First-principles data

Task: estimate the MACE-MPA-0 (machine-learned potential) result for ScZrTaO6 (space group #102) (remark: without LO-TO splitting).
Answer: highest zone-center phonon frequency 793 cm-1

Q: What does EAM (force field) give for Ta5WMo6 (space group #71) (remark: without LO-TO splitting)?
A: The highest zone-center phonon frequency is 238 cm-1.

Task: estimate the PET-OMAD-S (machine-learned potential) result for BN (space group #216) (uniaxial strain ∥ [001]: +3.6%) (remark: without LO-TO splitting).
Answer: highest zone-center phonon frequency 1034 cm-1
Measurements on unstrained BN (zinc blende, F-43m) find a highest zone-centre phonon of 1055 cm⁻¹ (UV Raman).

Task: estimate the DFT (PBEsol) result for Cd2Fe3Si (space group #166) ((0001) in-plane biaxial strain of +2.4%, no out-of-plane cell relaxation) (remark: without LO-TO splitting).
Answer: highest zone-center phonon frequency 391 cm-1

Task: estimate the r2SCAN+rVV10 result for RbPbPS4 (space group #19) (remark: without LO-TO splitting).
Answer: highest zone-center phonon frequency 572 cm-1

Task: estimate the r2SCAN meta-GGA result for Rb2ZnGeSe4 (space group I-42m) (-3% biaxial strain in the (100) plane, other dimensions held) (remark: without LO-TO splitting).
Answer: highest zone-center phonon frequency 291 cm-1

Task: estimate the DFT (PBEsol) result for MgSn2S3 (space group #71) (remark: without LO-TO splitting).
Answer: highest zone-center phonon frequency 246 cm-1

Task: estimate the Stillinger-Weber (force field) result for ordered Cd0.25Zn0.75S0.75Se0.25 (space group #160) (sheared by +3% between the [0001] and [11-20] axes) (remark: without LO-TO splitting).
Answer: highest zone-center phonon frequency 456 cm-1